According to HSE06, Hf2Nb3N4 (P-3m1) has a calculated band gap E_g of 0.0 eV. According to HSE06, ordered In0.25Ga0.75N (Cm) has a calculated band gap E_g of 2.2 eV. Measurements on In0.25Ga0.75N (alloy, P63mc) find a band gap of 2.55 eV (film, 105 nm, 295 K, optical transmission). According to HSE06, Rb2YPaSe4 (P2/m) has a calculated band gap E_g of 0.0 eV. According to r2SCAN, PuSe2 (P4/nmm) (+1% biaxial strain in the (001) plane) has a calculated band gap E_g of 0.0 eV. According to PBEsol, the (010) surface of Zr3N2 (Immm) (9.0 Å film) has a calculated band gap E_g of 0.0 eV. At the HSE06 level, Ag2MnGeS4 (I-42m) shows a calculated band gap E_g of 1.9 eV. At the evGW0@r2SCAN level, AgInOS (P21/c) (on the lattice of AgGaOS) shows a calculated band gap E_g of 1.5 eV. According to SG4, BaPd2AsSb (I4/mmm) has a calculated band gap E_g of 0.0 eV. According to HSE06, BaMnTcO6 (P312) has a calculated band gap E_g of 2.0 eV. At the GW (G0W0@r2SCAN) level, Rb2PtF6 (P-3m1) shows a calculated band gap E_g of 7.1 eV. At the HSE06 level, Ce2BiSbTe2 (P-4m2) shows a calculated band gap E_g of 0.0 eV. According to SCAN+rVV10, wurtzite CdSe (P63mc) has a calculated band gap E_g of 1.0 eV. As measured, CdSe (P63mc) has a band gap of 1.74 eV (α, 298 K).